Simulation summary

compound & symmetry & case & method & remark & result & measured \\
\hline
B2 NiAl & Pm-3m & - & PBEsol & - & lattice parameter a 2.862 Å; ρ_calc 6.071 g cm⁻³; ⟨d_NN⟩ 2.478 Å & a = 2.887 Å (B2), density 5.98 g/cm³ (B2) \\
In4Pd5Tb & No. 12 & - & PBE & - & cell volume per atom 18.7 Å³/atom & - \\
hexagonal CdS & - & - & PBE & - & cell volume per atom 26.2 Å³/atom & volume 25.12 Å³/atom (diffraction) \\
NiAs-type CuSn & - & neutral v_Cu, Cu-rich case, periodic cell with 32 atoms & r²SCAN & - & E_form 0.52 eV & - \\
YAlO3 & Pnma & - & r²SCAN & - & E_form -3.64 eV atom⁻¹ & formation enthalpy -1813.4 kJ/mol (perovskite, 298 K) \\
PtHfSi & No. 216 & - & PET-OMat-S (machine-learned potential) & without LO-TO splitting & maximum zone-center phonon frequency (no LO-TO splitting) 258 cm^-1 & - \\
NF7C & No. 160 & - & rev-vdW-DF2 & - & cell volume per atom 15.7 Å³/atom & - \\
Mn5Se6 & No. 166 & - & r²SCAN & - & cell volume per atom 20.5 Å³/atom & - \\
ZrPbBa2O6 & No. 127 & - & r2SCAN, of the electrons alone, at long wavelengths & - & optical refractive index 2.253; birefringence Δn 0.066 & - \\
Ga2YSi2 & No. 164 & - & r²SCAN & - & E_form -0.35 eV atom⁻¹ & - \\
Ni2LiSbO6 & No. 146 & - & r2SCAN+U & - & total magnetic moment per atom 0.00 μ_B/atom & - \\
SnCuYb & No. 186 & - & r²SCAN & - & cell volume per atom 21.5 Å³/atom & - \\
GaIn2ScO6 & No. 146 & (0001) plane strained biaxially by +1.5% & MACE-MPA-0 (machine-learned potential) & - & energy difference ΔE with respect to the unstrained lattice 5.305 meV atom⁻¹; average in-plane stress (tensile positive) 4.692 GPa & - \\
rocksaline MoMgN2 & - & (0001) plane strained biaxially by -2% & PBEsol & without LO-TO splitting & maximum zone-center phonon frequency (no LO-TO splitting) 810 cm^-1 & - \\
Pu3Hf6C5 & R-3m & - & PBE & - & ρ_calc 13.89 g cm⁻³; E_coh 6.90 eV atom⁻¹; density of states at the Fermi level 0.97 per eV per atom & - \\
rutile-type CrO2 & - & - & LDA & - & absorption length at 30.4 nm (TDDFT) 17.5 nm; absorption length at 58.4 nm (TDDFT) 6.0 nm; 30.4 nm reflectivity calculated with time-dependent DFT 0.75 %; 58.4 nm reflectivity calculated with time-dependent DFT 13.1 %; ratio of the absorption depth at 30.4 nm to that at 58.4 nm 2.9 & - \\
Pb2Rh3La & No. 191 & - & r²SCAN & - & cell volume per atom 21.2 Å³/atom & - \\
Al3Mo2 & No. 139 & - & PBEsol & - & frequency of the lowest Γ-point optical mode (negative values denote imaginary frequencies) 139.3 cm^-1 & - \\
Al5Pt & No. 123 & - & r²SCAN & - & computed E_gap 0.00 eV & - \\
Mn5Ir3N & P4/mmm & - & r²SCAN & - & cell volume per atom 12.7 Å³/atom & - \\
Zn9Ni8La2 & No. 166 & - & r²SCAN & - & ρ_calc 8.12 g cm⁻³; E_coh 3.30 eV atom⁻¹; density of states at the Fermi level 0.60 per eV per atom & - \\
matlockite-type BiOI & - & - & G0W0 with spin-orbit coupling & - & computed E_gap 2.36 eV & band gap 1.77 eV \\
monazite-type LaAsO4 & No. 14 & - & HSE06 & - & computed minimum vertical gap between the valence and conduction bands 6.52 eV & - \\
Cd3PI3 & No. 36 & - & PBE & - & total magnetic moment per atom 0.00 μ_B/atom & - \\